Formula, Symmetry, Case, Method, Result, measured
K3AgF4, #139, -, r2SCAN shifted to the HSE06 gap, refractive index at 589 nm (E ⊥ c) 1.50; index of refraction for c-polarized light (589 nm) 1.49, -
GdZnGa, P63/mmc, (10-12) surface, r2SCAN meta-GGA, surface energy γ 1.16 J/m2, -
Cr2Ni5Rh, #71, -, r2SCAN with spin–orbit coupling, MAE/V 0.22 MJ/m³; MAE 0.018 meV per magnetic atom; anisotropy field 1.3 T; dimensionless magnetic hardness (κ) 1.22; theoretical limit of the magnetic energy product (BH)_max 37 kJ/m³; spin magnetization 0.43 T, -
BiGa2AlSe6, #15, T/K = 300, r2SCAN+rVV10, a-axis phonon thermal conductivity κ_ph 0.67 W/m-K; lattice thermal conductivity along the b axis 0.92 W/m-K; lattice thermal conductivity along the c axis 1.4 W/m-K, -
Pb3SnSe3Te, #160, -, r2SCAN+rVV10, average volume per atom 29.7 Å^3/atom, -
R-3m CsICl2(11-20) on P4/nmm ThOTe(001), -, -, r2SCAN+rVV10 with HSE06 band edges, valence band discontinuity ΔE_v (positive if higher in CsICl2) -1.08 eV; conduction band discontinuity ΔE_c (positive if higher in CsICl2) 1.59 eV, -
Bi2Cu5B4O14, #2, -, r2SCAN meta-GGA, spontaneous polarization 0.0 μC cm⁻², -
BaLu2O4, Pnma, -, r2SCAN meta-GGA, "lattice contribution to the thermal conductivity along a at 300 K (Boltzmann transport, r2SCAN functional) 5.31 W/m-K; phonon thermal conductivity along b at 300 K from r²SCAN Boltzmann transport calculations 10.95 W/m-K; lattice thermal conductivity along [001] at 300 K obtained by solving the BTE with r2SCAN force constants 4.68 W/m-K; phonon mean-free-path at a normalised accumulated thermal conductivity of 0.5 at 300 K (Peierls–Boltzmann equation, r²SCAN) 41.0 nm; isotope-pure κ_ph at T = 300 K, averaged over directions (BTE, r2SCAN) 7.01 W/m-K; Γ_4ph/Γ_total of heat-carrying phonons at 300 K (r2SCAN, BTE) 4.6 %", -
substitutional Cd on the Ga site at the InAs/GaSb(001) interface, -, 1.33×10¹⁴ atoms/cm², r2SCAN meta-GGA, "E(Ga site, bulk GaSb) − E(main interface site) 0.03 eV; ΔE vs. main interface site (Ga site, GaSb atomic layer 8) 0.03 eV; relative energy for Ga-site substitution in the fourth GaSb atomic layer (main interface site = 0) 0.03 eV; solute energy relative to the main interface site (substituted for Ga, second atomic layer on the GaSb side) 0.00 eV", -
cubic BaZrO3, Pm-3m, -, r2SCAN meta-GGA, average volume per atom 14.9 Å^3/atom, volume = 14.73 Å³/atom (diffraction)
C11H8N2, #2, -, r2SCAN+rVV10, formation energy 0.10 eV atom⁻¹, -
K4Re2OCl10, #139, -, r2SCAN+rVV10, magnitude of C_Q(O) 2.55 MHz; maximum oxygen nuclear quadrupole resonance (NQR) frequency 0.764 MHz, -